Computed values

* beta1-NiZn in P4/mmm: r2SCAN phonon-limited in-plane resistivity ρab at 300 K 5.061 μΩ-cm, e-ph resistivity at 300 K (I ∥ c) 2.655 μΩ-cm, electron-phonon coupling parameter 0.128, mean free path of electrons at 300 K 27.48 nm
* Ca4Ga2N3H in P4mm: r2SCAN+rVV10 net spin moment 0.0 μB per atom
* SrZnSnSe4 in Ama2: r2SCAN+rVV10 volume 28 Å^3/atom
* RbInO2 in P63/mmc: r2SCAN+rVV10 net spin moment 0.0 μB per atom
* Ba4Ti2PtO10 in Cmce: PBEsol0 calculated width of the largest electronic gap close to EF 4.430 eV, calculated gap between the highest occupied and lowest unoccupied levels 4.430 eV
* CsFeO2 in Immm: r2SCAN+U formation energy -1.6 eV per atom
* ZrTiNbCu in P4/nmm: r2SCAN+rVV10 ρ 7.08 g/cm3, formation energy ΔEcp relative to the most competing phases 32 meV per atom, crystal binding energy relative to isolated atoms 5.51 eV per atom, Fermi-level density of states 0.88 per eV per atom
* MgNi2(BO3)2 in Pnn2: r2SCAN+U largest site-resolved magnetic moment 1.72 Bohr magnetons, magnetic polarization J 0.00 T, energetic preference for ferromagnetism over the lowest-lying alternative ordering -2 meV per magnetic atom
* Th3Pd5 in P-62m: r2SCAN+rVV10 ρ 11.81 g/cm3, formation energy ΔEcp relative to the most competing phases -6 meV per atom, crystal binding energy relative to isolated atoms 6.03 eV per atom, Fermi-level density of states 0.52 per eV per atom
* fluorite-type AuIn2, ε_biax = -3% in the (001) plane: PBEsol volume 23 Å^3/atom [expt.: unstrained AuIn2 (Fm-3m): volume = 22.91 Å³/atom (diffraction)]
* Hg3Ga6S11 in P1: r2SCAN ρ 4.84 g/cm3, formation energy ΔEcp relative to the most competing phases 53 meV per atom, crystal binding energy relative to isolated atoms 3.17 eV per atom
* GaTaCGe in R3m: PBE near-Fermi-level density of states (DOS, window half-width ≈ 0.2 eV) 0.387 states/eV per atom, average vF 6.794 10⁵ m/s
* CaPb2TeO6 in P21/c: HSE06 calculated minimum direct band gap 4.20 eV
* ZnNi2WO6 in R3: r2SCAN+U ρ 7.28 g/cm3, formation energy ΔEcp relative to the most competing phases 49 meV per atom
* II-Ni4Nb2O9: r2SCAN+U (remark: the magnetic order is undecided) net spin moment 0.0 μB per atom
* CuAl2 in P-3m1: PBE volume 15 Å^3/atom [expt.: CuAl2 (I4/mcm): volume = 14.96 Å³/atom (diffraction)]
* WSSe in P-3m1, sheet, 1-layer slab: PBE+D3(BJ) cleavage energy 0.6 J/m²
* Cs2NiAs2 in Cmcm: r2SCANh calculated minimum direct band gap 1.56 eV, ρ 4.88 g/cm3
* Cs2PtSn2 in Cmmm: r2SCAN+rVV10 photon-energy span of the optically clear window above the lowest-lying plasmon mode 0.00 eV, width of the photon-energy range with indefinite permittivity 1.47 eV, chroma 8, L* value 51, CIE a* 0.00, CIELAB b* -8
* CdIn2Se4 in Aem2, tin substitutional on indium (site 1 of 2), with 12.5% tin: PBEsol unit-cell parameter a 8.273 Å, cell length b 8.368 Å, unit-cell edge length c 11.54 Å, avg. dopant–NN distance (4 neighbors) 2.696 Å, relative variation of the volume per atom 1.153 %
* Zr3O in R-3c: r2SCAN ρ 6.69 g/cm3, formation energy ΔEcp relative to the most competing phases -13 meV per atom, crystal binding energy relative to isolated atoms 6.50 eV per atom, Fermi-level density of states 0.34 per eV per atom
* Pb5Sn2S4Se3 in C2, neutral Pb interstitial, 28-atom cell, from the pure elements: r2SCAN+rVV10 (remark: doubtful: it includes the strain energy of another functional's geometry) defect formation enthalpy ΔHf 2.2 eV
* NiCu4 in C2/m: MACE-MPA-0 (machine-learned potential) isotropic shear modulus μ (Hill approximation) 53.58 GPa, VRH Young's modulus 142.6 GPa, Hill-averaged Poisson ratio 0.331, longitudinal sound speed in the polycrystalline material 4.901 km s⁻¹, transverse elastic wave velocity in the polycrystal 2.463 km s⁻¹, elastic Debye temperature θD 361.6 K
* Fr2PoI4Br2 in I4/mmm: r2SCAN+rVV10, harmonic r2SCAN wavenumber of the lowest Γ-point optical phonon (negative when imaginary) 7 1/cm, max. phonon frequency at q = 0 (r2SCAN, without NAC) 168 1/cm, lowest r2SCAN vibrational frequency among modes that double the unit cell (negative for an imaginary mode) 17 1/cm, softest unstable phonon frequency calculated with the r2SCAN functional (negative, or 0 if there is none) 0 1/cm, highest phonon frequency calculated with r2SCAN 189 1/cm, mean vibrational frequency from the r²SCAN functional 67 1/cm
* YSc2Si2 in P42/mnm: r2SCAN volume 21 Å^3/atom
* Mn2Ir in Cmmm: r2SCAN volume 14 Å^3/atom
* Na2PdS2 in Cmc21: r2SCAN+rVV10 wavenumber of the lowest optical phonon at the Γ point 37 1/cm, frequency of the highest optical mode at the Γ point (LO–TO splitting included) 352 1/cm
* ThTe3 in Cmcm: r2SCAN+rVV10 formation energy -1.1 eV per atom
* AlAg in P3m1, on the lattice of AlCu: PBEsol c-axis resistivity–mean free path product 11.89 10⁻¹⁶ Ω m²
* LiCr2Be3 in P63/mmc: r2SCAN formation energy 0.1 eV per atom
* PbMgI4 in C2/m: HSE06+D3 volume 37 Å^3/atom
* LiBa2Fe2N3 in C2/c: r2SCAN formation energy -0.7 eV per atom